Computed values

According to r²SCAN, ScTi2Ni9 in P4/mmm has an elastic constant (C11) of 271 GPa, an elastic constant (C12) of 158 GPa, an elastic constant (C13) of 153 GPa, an elastic constant (C33) of 276 GPa, an elastic constant (C44) of 124 GPa and an elastic constant (C66) of 127 GPa.

At the r²SCAN+rVV10 level, Ta3Pb in I-42m (-4.5% biaxial strain in the (110) plane) shows a density of states within about 0.4 eV of the Fermi level of 0.648 states/eV per atom.

At the r²SCAN level, BeCd2O3 in Imm2 (-0.8% biaxial strain in the (001) plane) (remark: without LO-TO splitting) shows a top optical phonon of 765 cm-1.

At the r²SCAN level, Pt3P2 in C2/c shows a field gradient Vzz (P) of -2.80 ×10²¹ V/m² and a field gradient's asymmetry (P) of 0.60.

According to PBEsol, calcium metaniobate in C2/m has a volume of 13.6 Å³/atom. In the lab, CaNb2O6 (Pbcn) shows a volume of 12.41 Å³/atom (diffraction).

According to r²SCAN, KAg3Al2 in Cmcm has a volume of 22.3 Å³/atom.

At the r²SCAN+rVV10 level, Zr3TaS8 in R-3m shows a resistivity times mean free path along worst axis of 70.4 ×10⁻¹⁶ Ω m².

At the r²SCAN level, cadmium germanium nitride in Pna2_1 shows a net moment of 0.00 μB/atom.

At the r²SCAN level, Ra2La4CuPtO10 in Cmmm shows an electron mass (along b) of 13 m_e.

At the r²SCAN+SOC level, Sn2SeS in Pmc2_1 shows a valence spin splitting of 0.00 meV, a valence spin splitting coefficient α of 0.19 eV Å and a conduction spin splitting of 27 meV.

According to r²SCAN, Sc4Rh2Ag in R-3m (remark: metallic, and in good metals electrons carry most of the heat) has a bulk over shear modulus of 3.19, a longitudinal sound speed of 4.96 km/s, a transverse sound speed of 2.33 km/s, a mean sound speed of 2.62 km/s, a Debye temperature of 291 K and a minimum lattice thermal conductivity of 0.74 W/(m K).

According to HSE06, the Ti–Zn complex (TiAl–ZnAl) in wurtzite aluminum nitride in P6_3mc (remark: shallow levels aren't counted) has a highest stable charge of 1 e and a lowest stable charge of -1 e.

According to PET-MAD-S 1.6 (machine-learned potential), Sc4S3 in Cmmm (+1.12% shear strain between [010] and [100]) has an energy relative to the unstrained cell of 0.396 meV/atom and a shear stress of 0.572 GPa.

According to r²SCAN+rVV10, Ir(001) on LiNbO3(11−20) (lithium niobate structure) (remark: this method failed a lab check: a work of adhesion's change between two substrates) has a work of separation of 1.62 J/m², a work of adhesion (at most twice the metal's surface energy) of 1.62 J/m² and a contact angle of 123 degrees.

At the r²SCAN+rVV10 with HSE06 band edges level, Cmcm YGe3(010) on R-3m RbHoSe2(10-14), fit 2 (remark: this method failed a lab check: a barrier's change between two metals on one substrate; 4f levels left out) shows an electron barrier of 0.222 eV and a hole barrier of 2.34 eV.

At the r²SCAN shifted to the HSE06 gap level, Li2Pb9(P4O13)2(P2O7)2 in P-1 shows a refractive index at 589 nm (at 43° from c) of 1.84, a refractive index at 589 nm (at 24° from a) of 1.85 and a refractive index at 589 nm (at 48° from b) of 1.86.